Q: What does r2SCAN meta-GGA give for MoTa3 (space group #65)?
A: The mean Bader basin volume (Ta) is 17.1 Å³ and the mean Bader basin volume (Mo) is 18.2 Å³.

Q: What does LAK give for FeCr2O4 (space group Fd-3m) (remark: in its own antiferromagnetic order)?
A: The net magnetic moment is 0.00 μB/atom.
In the lab, it shows a saturation moment per atom of 0.11 μB (spinel).

Task: estimate the r2SCAN+rVV10 result for Pb2Cl3F (space group C2/m).
Answer: energy above hull 100 meV/atom, cohesive energy 3.52 eV/atom, density 5.56 g/cm³ and formation energy with spin-orbit coupling -1.568 eV/atom

Task: estimate the r2SCAN with HSE06 band edges result for Fe_Zn in zinc-blende ZnS.
Answer: emission width at 300 K (electron capture at charge +1) 0.30 eV

Task: estimate the r2SCAN+U result for Tl2NiInF6 (space group Fm-3m).
Answer: calculated least direct gap 1.71 eV and calculated band gap with spin-orbit coupling 0.33 eV

Q: What does r2SCAN+rVV10 give for a-(TiO2)0.789(Nb2O5)0.114(SiO2)0.069(La2O3)0.029 (remark: a learned potential made the glass)?
A: The density is 4.09 g/cm³.

Q: What does r2SCAN+rVV10 give for Fm-3m BaO(100) on Pm-3m SrTiO3(100), fit 2?
A: The work of separation is 1.08 J/m², the shortest distance across is 1.85 Å and the interface dipole is -2.65 eV.

Q: What does r2SCAN meta-GGA give for In2Mg9O12 (space group #12)?
A: The density is 4.52 g/cm³, the energy above competing phases is 50 meV/atom and the cohesive energy is 5.04 eV/atom.

Task: estimate the r2SCAN meta-GGA result for ScY3K4O8 (space group #166).
Answer: electron density of states mass 1.0 m_e, effective density of conduction states at 300 K 2.6e+19 per cm³, distance to the next conduction band 0.03 eV, hole mass 2.2 m_e, hole density of states mass 4.5 m_e and effective density of valence states at 300 K 2.4e+20 per cm³

Task: estimate the r2SCAN meta-GGA result for Er3Cu4Si4 (space group Immm).
Answer: highest mode slope 4.3 cm-1/GPa, highest mode Gruneisen parameter 1.28, least Gruneisen parameter of modes from 50 cm-1 1.28 and bulk modulus 120 GPa

Task: estimate the r2SCAN meta-GGA result for V2PaTl3S6 (space group #12).
Answer: Curie Weiss temperature -74 K

Q: What does r2SCAN meta-GGA give for Ag5Zn2Ga12 (space group C2/m)?
A: The field gradient Vzz (Zn) is -2.21 ×10²¹ V/m², the field gradient's asymmetry (Zn) is 0.29, the quadrupole coupling size (Zn) is 6.52 MHz and the highest NQR line (Zn) is 1.92 MHz.

Task: estimate the r2SCAN+rVV10 result for amorphous Hf62Si38 oxynitride with 27% N (remark: a learned potential made the glass; this method failed its lab check; its conductivities tend to be low).
Answer: Allen-Feldman thermal conductivity (600 K) 0.811 W/(m K)

Q: What does r2SCAN+rVV10 give for C10H15NO2S (space group P21)?
A: The field gradient Vzz (N) is 6.77 ×10²¹ V/m², the field gradient's asymmetry (N) is 0.67, the quadrupole coupling size (N) is 3.35 MHz, the highest NQR line (N) is 3.07 MHz, the field gradient Vzz (S) is 3.34 ×10²¹ V/m² and the field gradient's asymmetry (S) is 0.38.

Q: What does r2SCAN meta-GGA give for Al3Ga4Sr (space group #123)?
A: The wavelength (dip in reflectance) is 440 nm and the reflectance (dip in reflectance) is 64 %.

Q: What does DFT (PBEsol) give for C14 Laves phase Fe2Nb?
A: The spin moment of Fe is 0.88 μB.

Task: estimate the r2SCAN meta-GGA result for Cu3Pt2Ni2 (space group #12).
Answer: largest spin moment within a sphere 0.79 μB

Q: What does r2SCAN+rVV10 give for C17H14N4OS (space group #2)?
A: The calculated band gap is 2.70 eV.

Task: estimate the r2SCAN+rVV10 result for TaF5 (tantalum pentafluoride) (space group #15).
Answer: formation energy -3.41 eV/atom
Experiment gives TaF5 (monoclinic, C2/m) a formation enthalpy of -1903.3 kJ/mol (298 K).

Q: What does r2SCAN meta-GGA give for Bi2PtNi (space group #164)?
A: The bulk modulus is 109 GPa.

Q: What does r2SCAN meta-GGA give for Rh (rhodium) (space group #225)?
A: The volume is 13.8 Å³/atom.
Experiment gives it a volume of 13.75 Å³/atom (diffraction).

Q: What does r2SCAN meta-GGA give for ZnNi6B2 (space group #71)?
A: The states at the Fermi level is 0.46 per eV per atom.

Q: What does PBEsol + SOC give for Sb2Te (space group #63)?
A: The electron phonon coupling lambda is 0.87, the three lowest branches share of lambda is 25 %, the superconducting temperature is 4.3 K, the superconducting temperature anisotropic is 4.4 K, the superconducting temperature by McMillan's formula is 4.5 K and the superconducting temperature by Allen and Dynes formula is 4.7 K.

Q: What does r2SCAN meta-GGA give for SnNi2U2 (space group #127)?
A: The mean Bader basin volume (U) is 21.1 Å³, the mean Bader basin volume (Ni) is 16.0 Å³ and the mean Bader basin volume (Sn) is 24.3 Å³.